We ran PBEsol+DMFT on OsPt6Ni (space group P4/mmm) and found that its electronic heat capacity coefficient γ is 36.408 mJ/(mol K²).

When a (010) slab of Ru3Co2Cu (space group Amm2) (3.9 Å film) is calculated with PBEsol+DMFT, the electronic heat capacity coefficient γ is 51.702 mJ/(mol K²).

When Fe2WCSn (space group P4/mmm) (+2% biaxial strain in the (001) plane) is calculated with PBEsol+DMFT, the electronic heat capacity coefficient γ is 132.70 mJ/(mol K²).

We ran PBEsol+DMFT on nickel diselenide (NiSe2) (space group P6_3/mmc) and found that its electronic heat capacity coefficient γ is 4.875 mJ/(mol K²). In the lab, NiSe2 (Pa-3) shows a Sommerfeld coefficient of 8.49 mJ/(mol K²) (by heat capacity).

We ran PBEsol+DMFT on an isolated sheet of V3Te2 (space group I4/mmm) (1 layer) and found that its electronic heat capacity coefficient γ is 11.155 mJ/(mol K²).

When ordered Mo0.75W0.25N (space group P-6m2) is calculated with PBEsol+DMFT, the electronic heat capacity coefficient γ is 2.614 mJ/(mol K²).

We ran PBEsol+DMFT on Ba2AgCuO4 (space group P4/mmm) and found that its electronic heat capacity coefficient γ is 1.640 mJ/(mol K²).

When TaTiMoPd (space group P4mm) (+4.5% shear strain between [100] and [001]) is calculated with PBEsol+DMFT, the electronic heat capacity coefficient γ is 7.620 mJ/(mol K²).

We ran PBEsol+DMFT on rock-salt VN (space group Fm-3m) and found that its electronic heat capacity coefficient γ is 5.976 mJ/(mol K²). In experiments on VN (Fm-3m), the Sommerfeld coefficient is 8.6 mJ/(mol K²) (B1, low-temperature specific heat).

We ran PBEsol+DMFT on HfTiTa2Ge2 (space group P4mm) and found that its electronic heat capacity coefficient γ is 7.398 mJ/(mol K²).

When Co3CuAl2 (space group P3m1) (at 4.5 GPa) is calculated with PBEsol+DMFT, the electronic heat capacity coefficient γ is 40.806 mJ/(mol K²).

We ran PBEsol+DMFT on ordered Hf1.5Ti0.5Ge (space group Fmm2) and found that its electronic heat capacity coefficient γ is 3.771 mJ/(mol K²).

We ran PBEsol+DMFT on YTiO3 (space group R3c) and found that its electronic heat capacity coefficient γ is 47.660 mJ/(mol K²).

When a (11-20) film of BaPdAs (about 9 Å thick, with Ni for the outermost Pd) is calculated with PBEsol+DMFT, the electronic heat capacity coefficient γ is 12.234 mJ/(mol K²).

We ran PBEsol+DMFT on Co2Pt3Ni4 (space group C2/m) and found that its electronic heat capacity coefficient γ is 151.11 mJ/(mol K²).

When BaNi2Si (space group R-3m) is calculated with PBEsol+DMFT, the electronic heat capacity coefficient γ is 9.340 mJ/(mol K²).

When In3NbTe2 (space group I4/mmm) is calculated with PBEsol+DMFT, the electronic heat capacity coefficient γ is 19.818 mJ/(mol K²).

When delafossite PdCoO2 (space group R-3m) (+3.6% shear strain between [1-100] and [0001]) is calculated with PBEsol+DMFT, the electronic heat capacity coefficient γ is 1.456 mJ/(mol K²). In the lab, unstrained PdCoO2 (R-3m) shows a Sommerfeld coefficient of 1.28 mJ/(mol K²).

We ran PBEsol+DMFT on MoPd3 (space group I4/mmm) and found that its electronic heat capacity coefficient γ is 9.312 mJ/(mol K²).

When a (10-10) slab of Co2Ni2Cu (space group P-3m1) (6.4 Å film) is calculated with PBEsol+DMFT, the electronic heat capacity coefficient γ is 92.25 mJ/(mol K²).

When Ru3Ni (space group P-6m2) is calculated with PBEsol+DMFT, the electronic heat capacity coefficient γ is 10.604 mJ/(mol K²).

When VPt (space group P4/mmm) is calculated with PBEsol+DMFT, the electronic heat capacity coefficient γ is 4.634 mJ/(mol K²).

When Y2Zn2Co (space group Immm) (at 15 GPa) is calculated with PBEsol+DMFT, the electronic heat capacity coefficient γ is 6.875 mJ/(mol K²).

We ran PBEsol+DMFT on Nb4CoIr3 (space group Pm) and found that its electronic heat capacity coefficient γ is 10.296 mJ/(mol K²).

We ran PBEsol+DMFT on TaFeCoSi (space group F-43m) and found that its electronic heat capacity coefficient γ is 27.796 mJ/(mol K²).

We ran PBEsol+DMFT on PtNi4Al5 (space group P4/m) and found that its electronic heat capacity coefficient γ is 9.83 mJ/(mol K²).

We ran PBEsol+DMFT on a (100) slab of FeTi2Si2 (space group P4/mbm) (12.0 Å film) and found that its electronic heat capacity coefficient γ is 30.895 mJ/(mol K²).

We ran PBEsol+DMFT on BaCoIn3 (space group Pm-3m) (on the lattice of BaRuIn3) and found that its electronic heat capacity coefficient γ is 8.440 mJ/(mol K²).

We ran PBEsol+DMFT on a (010) slab of MgY3Ir2RhZn2 (space group Amm2) (6.2 Å film) and found that its electronic heat capacity coefficient γ is 11.772 mJ/(mol K²).

We ran PBEsol+DMFT on MnCo (space group Cmmm) (remark: not the ground state) and found that its electronic heat capacity coefficient γ is 20.86 mJ/(mol K²).

We ran PBEsol+DMFT on vanadium disulfide (VS2) (space group R-3m) (+1.6% biaxial strain in the (0001) plane, other dimensions held) and found that its electronic heat capacity coefficient γ is 10.146 mJ/(mol K²).

When VCu2 (space group Immm) is calculated with PBEsol+DMFT, the electronic heat capacity coefficient γ is 9.069 mJ/(mol K²).